Compound  Space group  Functional  Result  experimental value
rhombohedral Bi2FeO6Zn  #146  r2SCAN+U shifted to the HSE06 gap  calculated absorption onset relative to the band gap 0.25 eV; direct optical absorption onset E_onset at 10 μm⁻¹ 1.26 eV; linear absorption coefficient (direct transitions, 589 nm) 6.0 per μm; theoretical maximum power conversion efficiency of a 0.5 μm thick solar cell from direct absorption 24.4 %  -
orthorhombic Au4Ba3  #71  DFT (r2SCAN)  optical reflectivity R at 450 nm 47 %; optical reflectivity R at 550 nm 36 %; optical reflectivity R at 633 nm 49 %; optical reflectivity R at 650 nm 51 %  -
orthorhombic Ru2Ta  #65  DFT (r2SCAN)  Ta–Ru nearest-neighbor distance 2.66 Å  -
I-43m Li3NbO4(100) on R-3m KPrS2(10-14)  -  r2SCAN+rVV10  work of separation per unit area 0.50 J m-2; minimum distance across the interface d_min 2.58 Å; interface dipole -0.22 eV  -
Sc2GaAl2N5  I-4m2  PET-OMAD-S+D3(BJ) (machine-learned potential)  isotropic shear modulus μ (Hill approximation) 59.84 GPa; E_Hill 161.1 GPa; elastic stiffness coefficient c11 305.6 GPa; elastic stiffness coefficient c12 77.27 GPa; elastic stiffness coefficient c13 146.6 GPa; elastic stiffness coefficient c33 222.0 GPa  -
LaNi3In6  Pmmn  DFT (r2SCAN)  cell volume per atom 20.1 A^3/atom  volume = 20.12 Å³/atom (diffraction)
tetragonal Ba2PaS2Se2  #139  r2SCAN+rVV10  valence-band separation Ev1 − Ev2 within the VBM spin channel 2.47 eV  -
P6_3/mmc Ti2AlC(0001) on top of Fd-3m C(100), fit 2  -  r2SCAN+rVV10  minimum distance across the interface d_min 2.20 Å; interface dipole -0.398 eV  -